First-principles data

lead chloride iodide (space group Cmcm) / rev-vdW-DF2 / formation energy: -0.91 eV/atom
ReCoNi2 (space group Pmmn), no spin / r2SCAN / formation energy: 0.09 eV/atom
Tl2BaTa2O7 (space group I4/mmm) / r2SCAN+rVV10 / formation energy: -2.69 eV/atom
alpha-cesium molybdate (space group Pnma) / r2SCANh / formation energy: -2.27 eV/atom [experiment: formation enthalpy -1514 kJ/mol (298.15 K, solution calorimetry)]
Ca2PbN2 (space group I4/mmm) / PBEsol / formation energy: -0.51 eV/atom
TiVC2 (space group P-4m2) / PBEsol / formation energy: -0.02 eV/atom
2H-silver gallium oxide / PBEsol / formation energy: -1.30 eV/atom
KFe(SeO4)2 (space group C2/m) / r2SCAN+U / formation energy: -1.24 eV/atom
Na2CoO3 (space group Cmcm) / HSE06 / formation energy: -1.27 eV/atom
antiperovskite Sc3InC (space group Pm-3m) / LDA / formation energy: -0.77 eV/atom
Sr2CoH6I (space group R-3m) / r2SCAN+rVV10 / formation energy: -0.78 eV/atom
BiAuSe2 (space group P-3m1) / r2SCAN+rVV10 / formation energy: -0.10 eV/atom
Sr2PbTiO6 (space group I4/m) / SevenNet-0 (machine-learned potential) / formation energy: -2.43 eV/atom
RbCdSb (space group P63/mmc) / r2SCAN / formation energy: -0.52 eV/atom
LaGa2 (space group P6/mmm) / PBE / formation energy: -0.70 eV/atom [experiment: formation enthalpy -207.6 kJ/mol (298 K, direct synthesis calorimetry)]
Cs2CrVF6 (space group C2/m) / r2SCAN+U / formation energy: -2.91 eV/atom